Simulation summary

Compound; Symmetry; Case; Theory; Remark; Result; lab value
La4Se3O4; Amm2, No. 38; under biaxial strain of -0.8% in the (010) plane; r2SCAN; -; calculated band gap 1.59 eV; unstrained La4Se3O4 (Amm2): band gap = 1.89 eV (diffuse reflectance)
ordered Cs1.5K0.5Se; P-4m2, No. 115; -; r²SCAN+rVV10 shifted to the HSE06 gap; -; "refractive index at 589 nm (across c) 1.97; refractive index at 589 nm (along c) 1.98"; -
EuSc2Te4; P2/m; -; HSE06; -; calculated band gap 0.51 eV; -
TlIn2NpI6; R3; -; r²SCAN+U; -; "other spins edge below the valence band top 0.09 eV; other spins edge above the conduction band bottom 0.68 eV"; -
aluminum selenide Al2Se3; I41md, No. 109; -; r²SCAN+rVV10; -; "electron mass (in the ab plane) 0.32 m_e; electron mass (along c) 0.45 m_e"; -
HfOS; P213, No. 198; F dopant on a S site, under the most favorable growth conditions for the defect; r²SCAN with HSE06 band edges; -; formation energy with Fermi level in mid gap 0.23 eV; -
BaVSn2F8; P-1; (010) surface, 5.5 Å film; HSE06; -; magnetic moment 0.25 μB per atom; -
TlZrPS5; P-1, No. 2; -; r²SCAN+rVV10; -; "elastic constant (C11) 29.1 GPa; elastic constant (C12) 9.2 GPa; elastic constant (C13) 9.3 GPa; elastic constant (C22) 52.6 GPa; elastic constant (C23) 12.2 GPa; elastic constant (C33) 43.0 GPa"; -
intermetallic MgTiIrAl(100) surface; F-43m, No. 216; top layer a half-occupied layer of TiAl, then MgIr, from the bulk band edges; HSE06; -; surface ionization energy 3.52 eV; -
MgB2C2; Cmce; holes; r²SCAN + spin-orbit coupling; The undoped crystal's own electrons and holes change the coefficient by 10 μV/K or more up to 10¹⁸ per cm³ at 900 K, and the second set's often at heavier doping and lower temperature too. Those values hang on the gap, and on giving electrons and holes the same relaxation time. r2SCAN usually makes a gap too narrow. HSE06 gives these bands a gap of 1.85 eV; "Seebeck coefficient at 900 K (doping 1e+18 per cm³) 736 μV/K; Seebeck coefficient at 900 K (doping 1e+19 per cm³) 553 μV/K; Seebeck coefficient at 900 K (doping 1e+20 per cm³) 357 μV/K; Seebeck coefficient at 900 K (doping 1e+21 per cm³) 175 μV/K"; -
KCdGeP2; P-1; -; r²SCAN+rVV10 shifted to the HSE06 gap; -; "refractive index at 589 nm (nearly perpendicular to the bc plane) 3.07; refractive index at 589 nm (at 16° from c) 3.48; refractive index at 589 nm (at 4° from b) 3.57"; -
indium aluminum sulfide InAlS3; P61, No. 169; -; r2SCAN; -; magnetic moment 0.00 μB per atom; -
yttrium molybdenum oxide Y4Mo4O11; Pbam, No. 55; (010) slab; r²SCAN+rVV10; -; surface energy 1.79 J/m²; -
intermetallic MgAgZn2; I-4m2, No. 119; -; r2SCAN; -; "wavelength (dip in reflectance) 490 nm; reflectance (dip in reflectance) 74 %"; -
intermetallic RuCu3Al4; Cmmm, No. 65; -; MACE-MPA-0 (machine-learned potential); -; volume 13.2 Å³ per atom; -
ordered Hg0.5Zn0.5S; Cm, No. 8; -; r2SCAN; -; "electron Frohlich coupling 0.579; electron polaron binding 15 meV; electron polaron mass 0.13 m_e; hole Frohlich coupling 1.21; hole polaron binding 33 meV; mean longitudinal polar phonon 26 meV"; -
intermetallic NaLi5Cu3Sn3; P3m1, No. 156; -; a learned potential, on slabs that it relaxed and DFT didn't; -; "mean surface energy of the equilibrium shape, from slabs that a learned potential relaxed and DFT didn't 0.43 J/m²; share of the equilibrium shape on its main form of face, from slabs that a learned potential relaxed and DFT didn't 64 %; flatness of the equilibrium shape, from slabs that a learned potential relaxed and DFT didn't 3.33; elongation of the equilibrium shape, from slabs that a learned potential relaxed and DFT didn't 1; sphericity of the equilibrium shape, from slabs that a learned potential relaxed and DFT didn't 0.70"; -
P-3m1 SrMg2N2 (10-11)/P63mc CdSe (11-20) interface; -; -; r²SCAN+rVV10; -; "work of separation 0.581 J/m²; shortest distance across 2.31 Å; interface dipole -1.87 eV"; -
β-Ga2O3; C2/m; Pt on Ga's site, site 4i at 0.34 0 0.19; DD-RSH-CAM; further charges may be stable; "transition level above valence band (+2/+1) 1.00 eV; transition level below conduction band (+2/+1) 4.73 eV; transition level above valence band (+1/0) 4.28 eV; transition level below conduction band (+1/0) 1.45 eV; transition level above valence band (0/-1) 5.06 eV; transition level below conduction band (0/-1) 0.67 eV"; -
CaNi3; R-3m; (10-11) surface; r2SCAN; -; surface energy 1.44 J/m²; -
intermetallic Sr2RhAu3Sn4; P-4m2, No. 115; -; r2SCAN; -; "absorption of a small sphere in water (400 to 700 nm) 24 μm²/μm³; absorption of a small sphere in water (700 to 1350 nm) 5.3 μm²/μm³"; -
rubidium sodium cobalt oxide RbNa7Co2O6; C2/m, No. 12; -; r²SCAN shifted to the HSE06 gap; -; "calculated onset above band gap 0.42 eV; onset of direct absorption at 10 per μm 3.79 eV; direct absorption at 589 nm 0.00 per μm; efficiency of an ideal solar cell 0.5 μm thick by direct absorption 4.0 %"; -
magnesium iron niobium oxide Mg2FeNb2O8; C2/c, No. 15; -; r²SCAN+U; -; "gap slope with pressure -41.3 meV/GPa; calculated gap slope with log volume 5.74 eV; log moment slope with log volume -0.02; hydrostatic bulk modulus 139 GPa"; -
Ac6MnSi2S14; P3, No. 143; -; r²SCAN+rVV10; -; mean spins with what they induce (Mn) 5 μB; -
N-Nb2O5; C2/m; holes; r²SCAN + spin-orbit coupling; The holes are so heavy that they may hop rather than move in bands, which the calculation assumes; "Seebeck coefficient at 300 K (doping 1e+18 per cm³) 725 μV/K; Seebeck coefficient at 300 K (doping 1e+19 per cm³) 526 μV/K; Seebeck coefficient at 300 K (doping 1e+20 per cm³) 327 μV/K; Seebeck coefficient at 300 K (doping 1e+21 per cm³) 116 μV/K"; -
intermetallic VMnRuAl; P4mm, No. 99; -; r2SCAN; -; "permittivity at 633 nm (ε1) 10; permittivity at 633 nm (ε2) 30"; -
M'-type YTaO4; -; using the r²SCAN-relaxed structure; evGW0; -; calculated band gap 6.58 eV; optical gap = 5.1 eV (at an unstated temperature, from absorption and luminescence, on a powder)
La2ScIr4Ga3; P-4m2; -; r2SCAN; -; "interband ε2 (0.5 eV) 55; interband ε2 (0.75 eV) 18; interband ε2 (1 eV) 20; interband ε2 (1.25 eV) 26; interband ε2 (1.5 eV) 23; interband ε2 (2 eV) 19"; -
Pt2AsTe; R3m, No. 160; -; r²SCAN+rVV10; -; "field gradient Vzz (As) 10.1 ×10²¹ V/m²; field gradient's asymmetry (As) 0.00; quadrupole coupling size (As) 76.3 MHz; highest NQR line (As) 38.2 MHz; field gradient Vzz (Te) -15.9 ×10²¹ V/m²; field gradient's asymmetry (Te) 0.00"; -
Ga2GeTe; I-42d; Si on Ga's site, in the growth that favours it most; r²SCAN+rVV10 with HSE06 band edges; -; "formation energy with Fermi level at valence band top (charge +1) 0.60 eV; formation energy with Fermi level at valence band top (charge -1) 2.65 eV"; -
pyrochlore Lu2Pt2O7; -; -; r2SCAN; -; formation energy -2.25 eV per atom; -
AlNbO4; P2/c; -; r2SCAN; -; elastic constant (C46) 8.1 GPa; -